Calculated properties

When brannerite-type MgV<sub>2</sub>O<sub>6</sub> is calculated with r2SCAN+U, the average volume per atom is 11.2 Å³ per atom. In experiments on it, the volume is 11.28 Å³/atom (diffraction).
When TaSi (space group Pm-3m) is calculated with PW91 (remark: doubtful), the ⟨v<sub>F</sub>⟩ is 4.798 10⁵ m/s.
We ran r2SCAN+rVV10 on AgCa<sub>2</sub>YSe<sub>4</sub> (space group I4/mmm) and found that its net magnetization is 0.00 μ_B/atom.
When Zr<sub>15</sub>O<sub>2</sub> (space group P-3) (temperature: 1200) is calculated with PET-MAD, the average linear CTE (300–1200 K, MD with a universal MLIP) is 8.3 ppm/K.
When Cs<sub>2</sub>PbSe<sub>2</sub> (space group Pm) is calculated with DFT-PBE, the mass per unit volume is 4.57 g/cm3, the energy above the lowest-energy combination of other phases is 31 meV/atom and the atomization energy per atom is 2.77 eV/atom.
We ran DFT (LDA) on Cs2NaVCl6 (space group Fm-3m) and found that its TDDFT absorption depth at 30.4 nm is 97.7 nm, its TDDFT absorption depth at 58.4 nm is 10.1 nm, its reflectivity at 30.4 nm (TDDFT) is 0.29 %, its reflectivity at 58.4 nm (TDDFT) is 12.9 % and its 1/e absorption depth at 30.4 nm normalised to that at 58.4 nm is 9.6.
We ran DFT (LDA) on LiAg<sub>2</sub>Ge (space group Fm-3m) (on the lattice of LiCu2Ge) and found that its calculated band gap is 0.00 eV.
When InGaS<sub>2</sub> (space group Pmn2<sub>1</sub>) is calculated with r2SCAN+rVV10, the mass per unit volume is 4.70 g/cm3, the energy above the lowest-energy combination of other phases is 47 meV/atom and the atomization energy per atom is 3.65 eV/atom.
We ran DFT (r2SCAN) on Zr<sub>2</sub>Cu (space group Fddd) and found that its net magnetization is 0.00 μ_B/atom.
We ran DFT (r2SCAN) on NaAsTe2 (space group R-3m) and found that its mass per unit volume is 5.11 g/cm3, its energy above the lowest-energy combination of other phases is 51 meV/atom and its atomization energy per atom is 2.53 eV/atom.
When K2NaIF2 (space group P4/mmm) is calculated with DFT (r2SCAN), the average volume per atom is 23.1 Å³ per atom.
We ran r2SCAN+rVV10 on Ca<sub>2</sub>BiF (space group P2<sub>1</sub>/c) and found that its ΔE<sub>f</sub> is -2.27 eV/atom.